Calculations on HfSnS₄ (P2/m, no. 10) (temp. 600 K) with r2SCAN+rVV10 yield a median speed (heat carriers along the worst direction) of 1.3 km/s and a median lifetime (heat carriers along the worst direction) of 23 ps.
Calculations on dilute Ba_{Y} in yttrium tetraboride (P4/mbm, no. 127) with r2SCAN yield a heat of solution at saturation of 2.04 eV and a change of volume of 10.7 Å³ per solute atom.
With r2SCAN, we obtain for Y6ScPd3 (Cmc21) a magnetisation of 0.014 T and a spin polarisation at Fermi level of 7 %.
With r2SCAN, we obtain for Sr2LaGaO5 (Fmmm) a mean Bader basin volume (Sr) of 16.3 Å³, a mean Bader basin volume (La) of 17.8 Å³, a mean Bader basin volume (Ga) of 8.7 Å³ and a mean Bader basin volume (O) of 14.6 Å³.
With r2SCAN, we obtain for silver tetrachloropalladate (Cmce, no. 64) (remark: without LO-TO splitting) a highest zone-center phonon of 318 cm⁻¹.
With SCAN, we obtain for Li₂In₂SiS₆ (Cc, no. 9) a computed band gap of 2.61 eV. When it is measured, the optical gap is 3.61 eV (at an unstated temperature).
Calculations on C₁₈H₁₆ (C2/c, no. 15) with r2SCAN+rVV10 yield an electron density of states mass of 2.5 m_e, an effective density of conduction states at 300 K of 9.9e+19 per cm³, a distance to the next conduction band of 0.00 eV, a hole mass of 6.6 m_e, a hole density of states mass of 9.0 m_e and an effective density of valence states at 300 K of 6.8e+20 per cm³.
Calculations on Sr₂B₅O₉(OH)·H₂O (P1, no. 1) with r2SCAN yield a highest polar longitudinal frequency of 3803 cm-1.
Calculations on Mg₃₀CoAlO₃₂ (P4/mmm, no. 123) with r2SCAN+U yield an energy above hull of 27 meV/atom and a density of 3.71 g/cm³.
With HSE06, we obtain for anatase titania (I4₁/amd, no. 141) a computed least direct gap of 4.03 eV, a density of 3.91 g/cm³ and an energy above competing phases of -160 meV/atom. Measurements on it find a smallest direct gap of 3.5 eV (anatase) and a density of 3.8 g/cm³ (anatase, specific gravity).
Calculations on NaSrI₂Br (Pnma, no. 62) with r2SCAN yield a computed band gap of 4.46 eV.
Calculations on BeAg2TiS4 (I-42m) (-3% uniaxial strain along [100], other dimensions held) with PBEsol yield a lowest optical phonon at the zone centre (negative if imaginary) of 35.84 cm⁻¹.